Within PET-OMAD-S (machine-learned potential), Be (space group P63/mmc, No. 194) (under 1.5 GPa) is found to have an entropy at 298.15 K of 8.725 J/(mol K). When Be (hcp, P63/mmc) at ambient pressure is measured, the standard entropy is 9.5 J/(mol K) (298 K). Within PET-OMAD-S (machine-learned potential), LiBeAs (space group P4/nmm, No. 129) is found to have an entropy at 298.15 K of 68.04 J/(mol K). Within PET-OMAD-S (machine-learned potential), InGa2N3 (space group P3m1, No. 156) is found to have an entropy at 298.15 K of 115.50 J/(mol K). α-Mg3Bi2 was studied in PET-OMAD-S (machine-learned potential), where its entropy at 298.15 K equals 209.80 J/(mol K). Measurements on it find a standard entropy of 45.85 cal/(mol K) (298 K). CuAl3 (space group P4/mmm, No. 123) was studied in DFT-PBEsol, where its entropy at 298.15 K equals 114.08 J/(mol K). 2H-GaSb was studied in DFT-PBEsol, where its entropy at 298.15 K equals 77.90 J/(mol K). When GaSb (F-43m) is measured, the standard entropy is 18.48 cal/(mol K) (298 K). NaTiS2 (space group R-3m, No. 166) was studied in PET-OMAD-S (machine-learned potential), where its entropy at 298.15 K equals 111.48 J/(mol K). Within DFT-PBEsol, wurtzite ZnTe (space group P63mc) (at 3 GPa) is found to have an entropy at 298.15 K of 80.40 J/(mol K). In experiments on ZnTe (zincblende, F-43m) at ambient pressure, the standard entropy is 79 J/(mol K) (298 K). Within PET-OMAD-S (machine-learned potential), wurtzite BP is found to have an entropy at 298.15 K of 21.54 J/(mol K). In experiments on BP (F-43m), the standard entropy is 27 J/(mol K). CsYTe2 (space group R-3m, No. 166) was studied in PET-OMAD-S (machine-learned potential), where its entropy at 298.15 K equals 193.80 J/(mol K). breithauptite (NiSb) (space group P63/mmc) was studied in PET-OMAD-S (machine-learned potential), where its entropy at 298.15 K equals 69.94 J/(mol K). Experimentally, it has a standard entropy of 78.3 J/(mol K) (γ, 298 K). Within DFT-PBEsol, NbN (space group I41md, No. 109) is found to have an entropy at 298.15 K of 28.32 J/(mol K). Experiment gives NbN (phase not stated) a standard entropy of 34.5 J/(mol K) (298 K). xenotime YPO4 (space group I41/amd) was studied in PET-OMAD-S (machine-learned potential), where its entropy at 298.15 K equals 94.56 J/(mol K). In experiments on it, the standard entropy is 93.84 J/(mol K) (298.15 K, experimental value quoted from Gavrichev et al. 2010). Within DFT-PBEsol, rutile SnO2 (under 6 GPa) is found to have an entropy at 298.15 K of 55.02 J/(mol K). In experiments on SnO2 (tetragonal, P42/mnm) at ambient pressure, the standard entropy is 49 J/(mol K) (298.15 K). Within PET-OMAD-S (machine-learned potential), TiO (space group P63/mmc, No. 194) is found to have an entropy at 298.15 K of 32.48 J/(mol K). When TiO (α) is measured, the standard entropy is 34.8 J/(mol K) (298.15 K). AlB2-type YB2 (space group P6/mmm, No. 191) was studied in DFT-PBEsol, where its entropy at 298.15 K equals 46.17 J/(mol K).